Calculated properties

According to PBEsol, AgSr2Te4Y (space group P2/m) (remark: doubtful: the gap is so narrow that the bands may be inverted) has a mean electron effective mass of 0.34 m_e.
Measurements on unstrained CuInS2 (tetragonal, I-42d) find a band gap of 1.5 eV (direct). According to HSE06, CuAu-ordered copper indium disulfide ((001)-plane biaxial strain: +0.5%) has a calculated smallest direct gap of 1.172 eV, an energy relative to the unstrained cell of 0.271 meV/atom and a mean in-plane stress, positive in tension of 0.401 GPa.
At the r²SCAN+rVV10 level, Er(0001) [P63/mmc] deposited on GaSb(110) [F-43m] (remark: this method failed a lab check: work of separation) shows a work of separation of 2.15 J/m².
At the r²SCAN with HSE06 band edges level, La on Ca's site in Ca5(BO3)3F (space group Cm) (site 4b at 0.23 0.18 0.64, in the growth that favours it most) (remark: further charges may be stable) shows a formation energy with Fermi level in mid gap of -0.60 eV.
At the MACE-MPA-0 (machine-learned potential) level, AlBInP3 (space group Imm2) shows a bulk modulus of 83 GPa.
According to r²SCAN+SOC, Ga2IrNiRh4 (space group P4/mmm) has a magnetic anisotropy constant of 1.16 MJ/m³ and a magnetic anisotropy energy of 0.78 meV per magnetic atom.
According to r²SCAN+rVV10, GdOBr (space group P4/nmm) has a largest atomic moment of 6.85 μB, a magnetisation of 0.00 T and a lead of parallel spins over the best other order of -5 meV per magnetic atom.
At the HSE06+SOC level, mobile electrons in MgO2Zn (space group P3m1) shows a Seebeck coefficient at 300 K (doping 1e+18 per cm³) of -339 μV/K, a Seebeck coefficient at 300 K (doping 1e+19 per cm³) of -156 μV/K and a Seebeck coefficient at 300 K (doping 1e+20 per cm³) of -43 μV/K.
At the HSE06 level, Ba6BiSe4 (space group Cmcm) shows a calculated least direct gap of 0.14 eV.
In the lab, Li (Im-3m) shows a C44 of 9.6 GPa (single crystal). At the AM05 level, Li (space group Im-3m) (remark: from a calculation that gave no moduli) shows an elastic constant C44 of 10.2 GPa and an elastic constant C66 of 10.2 GPa.
According to r2SCAN, As2BeNaZn (space group C2/m) has a formation energy of -0.37 eV/atom.
At the r²SCAN+rVV10 level, C15H7FO2 (space group P-1) shows a nearest neighbours (C–H) of 1.08 Å, a nearest neighbours (C–O) of 1.21 Å, a nearest neighbours (C–F) of 1.34 Å and a nearest neighbours (C–C) of 1.36 Å.
At the r2SCAN level, AuCu4 (space group C2/m) shows a bulk modulus of 159 GPa.
At the HSE06 level, a (10-10)-oriented slab of CGaMo2 (thickness ≈ 8 Å, Al substituted for the outermost Ga) shows a calculated band gap of 0.00 eV.
At the r2SCAN level, O8Pd4Sr (space group R-3m) (at T = 600 K) shows a lattice thermal conductivity (a) of 5.6 W/(m K), a lattice thermal conductivity (b) of 5.6 W/(m K) and a lattice thermal conductivity (c) of 1.8 W/(m K).
At the r²SCAN+SOC level, MgCdTe2 (space group I-42d) shows a valence split off energy of 0.83 eV, a valence spin splitting of 0.00 meV and a conduction spin splitting of 0.00 meV.
At the HSE06+D3 level, a free-standing 2D crystal of ClH2La (space group R-3m) (2 monolayers) shows a cleavage energy of 0.18 J/m2.
At the r2SCAN level, Ac2N6NpPa (space group P21/c) shows an electrons per atom (filled shells, Pa 5f) of 1.7, a band centre from the valence band top (filled shells, Pa 5f) of -1.77 eV, an electrons per atom (filled shells, Np 6d) of 1.9, a band centre from the valence band top (filled shells, Np 6d) of -3.36 eV, an electrons per atom (filled shells, Np 5f) of 3.7 and a band centre from the valence band top (filled shells, Np 5f) of -1.95 eV.
At the r²SCAN+rVV10 level, AgSc5Te8 (space group F-43m) (at 300 K) shows a frequency below which heat is carried (50%) of 23 cm-1 and a frequency below which heat is carried (90%) of 66 cm-1.
At the r2SCAN level, La2Rh2Sn (space group C2/c) shows a shear modulus of 22.8 GPa, a Young's modulus of 63.2 GPa, a Poisson ratio of 0.39, a density of 8.51 g/cm³, a hydrostatic bulk modulus of 91.6 GPa and a universal anisotropy index of 0.49.
According to r2SCAN, Co12Y (space group I4/mmm) has a states at the Fermi level of 0.79 per eV per atom.
According to HSE06, a Se antisite on the As site in AsCsSe2 (space group Pbca) has a transition level above valence band (+1/0) of 0.60 eV, a transition level below conduction band (+1/0) of 1.40 eV, a transition level above valence band (0/-1) of 0.76 eV and a transition level below conduction band (0/-1) of 1.24 eV.
At the PBEsol level, the (11-22) surface plane of BNi4Y (space group P6/mmm) (nonmagnetic calculation) shows a surface energy of 2.22 J/m2.
At the r²SCAN+rVV10 level, HgSe4Y5 (space group I4/m) shows an absorption of a small sphere in water (400 to 700 nm) of 28 μm²/μm³ and an absorption of a small sphere in water (700 to 1350 nm) of 7.6 μm²/μm³.